Computed values

| formula | symmetry | case | method | remark | calculated band gap [eV] | measured |
|---|---|---|---|---|---|---|
| Tl2AcNpSe4 | P2/m | - | HSE06 hybrid DFT | - | 2.09 | - |
| PbMn2Br6 | C2/m, monoclinic | - | r2SCAN+U+rVV10 | - | 3.26 | - |
| TiIrCuAl5 | P3m1, trigonal | - | DFT (PBEsol) | - | 0.00 | - |
| BCl3 | P63/m | - | r2SCAN+rVV10 | - | 4.94 | - |
| MgCo6As2P2 | Amm2, orthorhombic | - | HSE06 hybrid DFT | - | 0.00 | - |
| NbIrAgAl | P42/mmc | on the lattice of NbIrCuAl | r2SCAN meta-GGA | - | 0.00 | - |
| GaAlSe3 | I4_1/amd, tetragonal | - | HSE06 hybrid DFT | - | 1.81 | - |
| Cd3HgTe4 | Pmm2, orthorhombic | - | HSE06 hybrid DFT | - | 1.06 | Cd0.75Hg0.25Te (alloy, F-43m): optical gap = 1.15 eV (film, electrodeposited as x = 0.72, annealed at 300 C with Hg loss, optical absorption) |
| CuIn3As2Se2 | P-4m2, tetragonal | - | HSE06 hybrid DFT | - | 0.47 | - |
| Rb3Pm2DyO6 | C2/m, monoclinic | - | HSE06 hybrid DFT | 4f levels left out | 4.93 | - |
| Sr4Hf3O10 | Cmce, orthorhombic | - | HSE06 hybrid DFT | - | 5.76 | - |
| PdTeBr2 | P-1, triclinic | - | HSE06 hybrid DFT | - | 1.25 | - |
| Li3Pm2DyS6 | C2/m, monoclinic | - | HSE06 hybrid DFT | 4f levels left out | 2.72 | - |
| carbon dioxide-I | - | - | GW (G0W0 from PBE) | - | 10.50 | - |
| Sr2MnSnSe5 | Cmc2_1, orthorhombic | - | r2SCAN+rVV10 | - | 0.29 | - |
| orthorhombic lead dichloride | - | at 4 GPa | DFT (PBEsol) | - | 3.51 | PbCl2 (orthorhombic, Pnma) at ambient pressure: band gap = 4.88 eV (298 K) |
| nickel(II) carbonate (NiCO3) | Pna2_1, orthorhombic | - | HSE06 hybrid DFT | - | 4.97 | - |
| nickel thioindate (NiIn2S4) | Imma, orthorhombic | - | HSE06 hybrid DFT | - | 1.92 | - |
| antifluorite Li2Te | Fm-3m | - | DSH | - | 3.87 | - |
| Cs2TaBr6 | Fm-3m, cubic | - | SOGGA | - | 0.00 | - |
| hcp elemental iron | P6_3/mmc, hexagonal | under +2.4% shear between [11-20] and [1-100] | HSE06 hybrid DFT | - | 0.00 | unstrained Fe (Im-3m): band gap = 0 eV (a metal, no gap) |
| RbHgScF6 | P312, trigonal | uniaxial [11-20] strain of -1.2% | SOGGA11-X | - | 7.72 | - |
| Sc2Cu5Al5 | Pmmm, orthorhombic | - | r2SCAN meta-GGA | - | 0.00 | - |
| PtVMoS6 | Cm, monoclinic | constrained to the PtVMoSe6 lattice | OFR2 | - | 0.00 | - |
| GdCrB4 | Pbam, orthorhombic | - | HSE06 hybrid DFT | - | 0.00 | - |
| CaY12Zr2TcO24 | R-3, rhombohedral | - | HSE06 hybrid DFT | - | 2.00 | - |
| Zn2MoO4(SeO3) | P21 | - | rVV10 | - | 3.49 | - |
| Ga2SnTe4 | Cccm, orthorhombic | - | HSE06 hybrid DFT | - | 1.14 | - |
| Pt5Zn2Al | Pbam | - | r2SCAN meta-GGA | - | 0.00 | - |
| NaAlSe2 | I-42d, tetragonal | - | SCAN+rVV10 | - | 3.27 | - |
| Sc4SnSbTe2 | P2/m, monoclinic | constrained to the Sc4SnAsTe2 lattice | HSE06 hybrid DFT | - | 0.00 | - |
| Co3IrSb4TeSe3 | R3, rhombohedral | - | revPBE0 | - | 2.04 | - |